DFT results

| crystal | symmetry | system | theory | result | measured |
|---|---|---|---|---|---|
| tetragonal americium arsenate (AmAsO4) | I4₁/a | - | r2SCAN | vibrational entropy S_vib at T = 50 K 10.2 J/(mol K); vibrational entropy S_vib at T = 100 K 34.2 J/(mol K); vibrational entropy S_vib at T = 200 K 82.2 J/(mol K); vibrational entropy S_vib at T = 298 K 122.4 J/(mol K); vibrational entropy S_vib at T = 600 K 210.6 J/(mol K); vibrational entropy S_vib at T = 1000 K 282.6 J/(mol K) | - |
| cubic Fe₇Al | Fm-3m | fixed Ni₇Al cell | PBEsol+DMFT | electronic specific heat coefficient Cel/T 96.56 mJ/(mol K²) | - |
| NbC | P-6m2 | - | PBEsol+DMFT | electronic specific heat coefficient Cel/T 4.298 mJ/(mol K²) | NbC (Fm-3m): Sommerfeld coefficient 3 mJ/(mol K²) (from the normal state's heat capacity, on a pressed powder) |
| rhombohedral CaNiSi₂ | R-3m | - | r2SCAN | energy above the ground-state hull 12 meV/atom; crystal binding energy relative to isolated atoms 4.62 eV/atom; density of states at the Fermi level 0.27 per eV per atom; bare electronic specific heat coefficient γ 2.60 mJ/(mol K²); ρ 3.70 g/cc | - |
| orthorhombic Sr₂Ca₃ | Ibam | - | r2SCAN | energy above the ground-state hull 70 meV/atom; crystal binding energy relative to isolated atoms 1.90 eV/atom; density of states at the Fermi level 0.72 per eV per atom; bare electronic specific heat coefficient γ 8.50 mJ/(mol K²); ρ 2.01 g/cc | - |
| tetragonal Sc₃Co₂Ga | P4/mmm | -3.6% [001] uniaxial strain, lateral dimensions fixed | PBEsol+DMFT | electronic specific heat coefficient Cel/T 16.440 mJ/(mol K²) | - |
| Co3Ag2Al | C2/m | - | PBEsol+DMFT | electronic specific heat coefficient Cel/T 106.62 mJ/(mol K²) | - |
| Ir3Si2 | P-3m1 | - | r2SCAN | energy above the ground-state hull 0.0 meV/atom; crystal binding energy relative to isolated atoms 6.82 eV/atom; density of states at the Fermi level 0.20 per eV per atom; bare electronic specific heat coefficient γ 2.30 mJ/(mol K²); ρ 14.89 g/cc; formation energy with SOC -0.647 eV/atom | Ir3Si2 (hexagonal, P63/mmc): density 15.22 g/cm³ |
| MgCrAu6 | P4/mmm | - | r2SCAN | energy above the ground-state hull 33 meV/atom; crystal binding energy relative to isolated atoms 3.44 eV/atom; density of states at the Fermi level 0.34 per eV per atom; bare electronic specific heat coefficient γ 6.40 mJ/(mol K²); ρ 15.18 g/cc; formation energy with SOC -0.228 eV/atom | - |
| tetragonal MoMn₂Pt₉ | P4/mmm | - | r2SCAN | energy above the ground-state hull 8 meV/atom; crystal binding energy relative to isolated atoms 5.71 eV/atom; density of states at the Fermi level 0.70 per eV per atom; bare electronic specific heat coefficient γ 19.9 mJ/(mol K²); ρ 17.99 g/cc; formation energy with SOC -0.422 eV/atom | - |
| tetragonal PdAgSb₄ | P4/mmm | - | PBEsol+DMFT | electronic specific heat coefficient Cel/T 5.610 mJ/(mol K²) | - |
| orthorhombic BaCa₂Au | Cmcm | - | r2SCAN | energy above the ground-state hull 44 meV/atom; crystal binding energy relative to isolated atoms 2.85 eV/atom; density of states at the Fermi level 0.95 per eV per atom; bare electronic specific heat coefficient γ 9.00 mJ/(mol K²); ρ 4.55 g/cc; formation energy with SOC -0.457 eV/atom | - |
| cubic CoIn₂ | Fm-3m | fixed PdIn₂ cell | PBEsol+DMFT | electronic specific heat coefficient Cel/T 12.255 mJ/(mol K²) | - |
| monoclinic Ca₂MnRuO₆ | C2/m | - | r²SCAN+U | energy above the ground-state hull 24 meV/atom; density of states at the Fermi level 0.03 per eV per atom; bare electronic specific heat coefficient γ 0.8 mJ/(mol K²); ρ 4.87 g/cc | - |
| MgCo6AsP3 | Amm2 | - | r2SCAN | energy above the ground-state hull 49 meV/atom; crystal binding energy relative to isolated atoms 4.37 eV/atom; density of states at the Fermi level 0.40 per eV per atom; bare electronic specific heat coefficient γ 10.4 mJ/(mol K²); ρ 7.14 g/cc | - |
| hexagonal zirconium disulfide (ZrS2) | P6₃mc | - | r²SCAN+rVV10 | molar heat capacity at constant volume at 50 K 13.8 J/(mol K); molar heat capacity at constant volume at 100 K 36.3 J/(mol K); molar heat capacity at constant volume at 200 K 60.0 J/(mol K); molar heat capacity at constant volume at 298 K 67.5 J/(mol K); molar heat capacity at constant volume at 600 K 72.9 J/(mol K); molar heat capacity at constant volume at 1000 K 74.1 J/(mol K) | ZrS2 (P-3m1): heat capacity 68.8 J/(mol K) (298 K) |